{"formula": "nickel platinum fluoride (Ni2PtF8)", "sg": "C2/m", "xc": "HSE06", "largest magnitude of the magnetisation integrated over one Ni-centred atomic sphere [μ_B]": 1.75}
{"formula": "yttrium iron oxide (YFeO4)", "sg": "I41/amd", "xc": "HSE06", "largest magnitude of the magnetisation integrated over one Fe-centred atomic sphere [μ_B]": 2.32}
{"formula": "sodium cobalt indium fluoride (NaCo2InF8)", "sg": "Cmmm", "xc": "HSE06", "largest magnitude of the magnetisation integrated over one Co-centred atomic sphere [μ_B]": 2.65}
{"formula": "barium actinium iridium oxide (Ba4AcIr3O12)", "sg": "C2/m", "xc": "HSE06", "largest magnitude of the magnetisation integrated over one Ir-centred atomic sphere [μ_B]": 0.63, "largest magnitude of the magnetisation integrated over one O-centred atomic sphere [μ_B]": 0.16}
{"formula": "LaCuF5", "sg": "C2/c", "xc": "HSE06", "largest magnitude of the magnetisation integrated over one Cu-centred atomic sphere [μ_B]": 0.82}
{"formula": "CaCoCmO4", "sg": "I4mm", "xc": "HSE06", "largest absolute local magnetic moment on Cm (within atomic spheres) [μ_B]": 6.35}
{"formula": "rubidium copper vanadium chloride (Rb2CuVCl6)", "sg": "P-3m1", "xc": "HSE06", "largest magnitude of the magnetisation integrated over one V-centred atomic sphere [μ_B]": 1.77}
{"formula": "cesium potassium manganese chloride (CsK2MnCl5)", "sg": "I4/mcm", "xc": "HSE06", "largest magnitude of the magnetisation integrated over one Mn-centred atomic sphere [μ_B]": 4.31}
{"formula": "SrRhAsF", "sg": "P4/nmm", "xc": "HSE06", "largest magnitude of the magnetisation integrated over one Rh-centred atomic sphere [μ_B]": 0.33}
{"formula": "Rb7SmFe6O2(PO4)8", "sg": "P-1", "xc": "HSE06", "remark": "4f moments left out", "largest magnitude of the magnetisation integrated over one Fe-centred atomic sphere [μ_B]": 4.03, "largest magnitude of the magnetisation integrated over one O-centred atomic sphere [μ_B]": 0.10}
{"formula": "cerium nickel uranium oxide (CeNiUO6)", "sg": "P-31c", "xc": "HSE06", "largest magnitude of the magnetisation integrated over one Ni-centred atomic sphere [μ_B]": 1.70}
{"formula": "manganese rhodium tantalum oxide (MnRhTaO6)", "sg": "P42nm", "xc": "HSE06", "largest magnitude of the magnetisation integrated over one Mn-centred atomic sphere [μ_B]": 2.63}
{"formula": "cesium manganese chloride (Cs3MnCl6)", "sg": "I4/mmm", "xc": "HSE06", "largest magnitude of the magnetisation integrated over one Mn-centred atomic sphere [μ_B]": 3.71}
{"formula": "Sr3Fe2O5", "sg": "Immm", "lab value": "ordered moment 2.76 μB (for Fe, 1.4 K, neutron powder diffraction)", "xc": "HSE06", "largest magnitude of the magnetisation integrated over one Fe-centred atomic sphere [μ_B]": 3.41}
{"formula": "monoclinic potassium chromium trifluoride", "lab value": "ordered moment 3.34 μB (for Cr, at 10 K, by neutron diffraction, on a polycrystal)", "xc": "HSE06", "largest magnitude of the magnetisation integrated over one Cr-centred atomic sphere [μ_B]": 3.12}
{"formula": "francium manganese chloride (Fr3MnCl5)", "sg": "I4/mcm", "xc": "HSE06", "largest magnitude of the magnetisation integrated over one Mn-centred atomic sphere [μ_B]": 4.32}